First-principles data

Q: What does r2SCAN+U+rVV10 give for CsBiVI6 (No. 149)?
A: The volume is 48 Å³/atom.

Task: estimate the r2SCAN result for RbTl(SO4)2 (R32).
Answer: volume 15 Å³/atom

Q: What does r2SCAN give for tetragonal Ni3P?
A: The volume is 11 Å³/atom.
When it is measured, the volume is 10.98 Å³/atom (diffraction).

Q: What does HSE06 give for LaInGaAl2 (No. 63)?
A: The volume is 22 Å³/atom.